Formula; Symmetry; System; expt.; Method; Remark; Result
Pt3Cd2Cu; P-3m1; on the lattice of Pt3Ag2Cu; -; DFT (PBEsol); -; lowest optical phonon at the zone centre (negative if imaginary) 33.63 cm⁻¹
monoclinic Li2TlRhF6; C2/c; -; -; DFT (r2SCAN); -; "electron density of states mass 2.8 m_e; effective density of conduction states at 300 K 1.2e+20 per cm³; distance to the next conduction band 0.07 eV; hole mass 7.3 m_e; hole density of states mass 10 m_e; effective density of valence states at 300 K 8.1e+20 per cm³"
cubic Mg3CdTe4; P-43m; -; -; r2SCAN+rVV10; -; "density 4.29 g/cm³; energy above competing phases 2 meV/atom; cohesive energy 3.00 eV/atom"
tetragonal La2MgIr2; P4/mbm; -; -; DFT (r2SCAN); -; "nearest neighbours (La–Ir) 2.88 Å; nearest neighbours (Mg–Ir) 2.97 Å"
orthorhombic Y6Ag5In; Cmmm; -; -; DFT (r2SCAN); -; "elastic constant (C11) 113 GPa; elastic constant (C12) 41.3 GPa; elastic constant (C13) 56.1 GPa; elastic constant (C22) 113 GPa; elastic constant (C23) 56.6 GPa; elastic constant (C33) 97.7 GPa"
tetragonal SnGeSe4; P-42c; evaluated at temperature T = 300 K; -; r2SCAN+rVV10; -; "lattice thermal conductivity 1.6 W/(m K); isotopically pure lattice thermal conductivity 1.6 W/(m K); lattice thermal conductivity in 100 nm grains 1.3 W/(m K); lattice thermal diffusivity 1.2 mm²/s; isochoric heat capacity 1.38 MJ/(m³ K); heat capacity weighted anharmonic linewidth percent of frequency 1.3"
monoclinic Ti4N3; C2/m; -; -; DFT (r2SCAN); -; states at the Fermi level 0.38 per eV per atom
tetragonal La2Ni4GeP3; P-4m2; -; -; DFT (r2SCAN); -; "plasma energy 3.7 eV; root mean square Fermi speed 0.39 ×10⁶ m/s; coupling weighted logarithmic mean phonon energy 14 meV; coupling weighted root mean square phonon energy 19 meV; lambda times mean square phonon energy 230 meV²; phonon energy below which half of lambda lies 13 meV"
epsilon-Fe; -; -; Fe (Im-3m): volume 11.70 Å³/atom (8 K, diffraction); optB88-vdW; -; volume 10.1 Å³/atom
tetragonal Zn4MnTe5; I-4; -; -; r2SCAN+rVV10; -; "mean Bader charge (Zn) 0.60 e; mean Bader charge (Mn) 0.96 e; mean Bader charge (Te) -0.67 e"
trigonal NiCu3Mg2; P-3m1; -; -; OFR2; -; density of states within about 0.2 eV of the Fermi level 0.526 states/eV per atom
KNbO3/Ba0.5Sr0.5TiO3 heterojunction on a (001) Ba0.5Sr0.5TiO3 substrate; -; -; -; a dielectric-dependent hybrid with spin–orbit coupling; this method failed a lab check: barrier for electrons; electron barrier from the first layer into the second 0.529 eV